First-principles data

According to r2SCAN, Al5Cu3NiIr (Cm, monoclinic) has a mean atomic volume of 13.7 Å³/atom. According to r2SCAN, Sn3ZnNi4La2 (P-4m2, tetragonal) has a mean atomic volume of 19.6 Å³/atom. According to r2SCAN, Ti9H2 (R3m) (no spin) has a mean atomic volume of 14.6 Å³/atom. At the PBEsol level, Bi2Sr3BaO (Immm, orthorhombic) shows a mean atomic volume of 32.3 Å³/atom. According to r²SCAN+rVV10, bismuth arsenide (C2/m, monoclinic) has a mean atomic volume of 28.6 Å³/atom. At the LDA level, Pb3SnS2Se2 (Cmmm) (at 2 GPa) shows a mean atomic volume of 24.9 Å³/atom. According to HSE03, Zr3HfCN3 (Pmm2, orthorhombic) has a mean atomic volume of 12.1 Å³/atom. According to r2SCAN, Cu3SrO4 (Cmmm, orthorhombic) has a mean atomic volume of 13.3 Å³/atom. According to r2SCAN, SnHgCuNaSe4 (I-4, tetragonal) has a mean atomic volume of 27.4 Å³/atom. At the MS-PBEl level, Mo3CrZrTa (R3m, rhombohedral) shows a mean atomic volume of 16.7 Å³/atom. At the r2SCAN level, RuNpBa2O6 (Fm-3m, cubic) shows a mean atomic volume of 14.4 Å³/atom. According to mBEEF, W3Nb (Immm, orthorhombic) has a mean atomic volume of 15.9 Å³/atom. According to r²SCAN+U, VNb2Mg2O8 (C2/c, monoclinic) has a mean atomic volume of 11.2 Å³/atom. According to PBEsol, WZnSrBaO6 (F-43m, cubic) has a mean atomic volume of 12.9 Å³/atom. According to PBEsol, LuTiZr6 (P-6m2) has a mean atomic volume of 22.2 Å³/atom. In experiments on unstrained Ba3In2O6 (I4/mmm), the volume is 17.33 Å³/atom (diffraction). According to PBEsol, Ba3In2O6 (I4/mmm) (-1.6% biaxial strain in the (001) plane) has a mean atomic volume of 16.8 Å³/atom.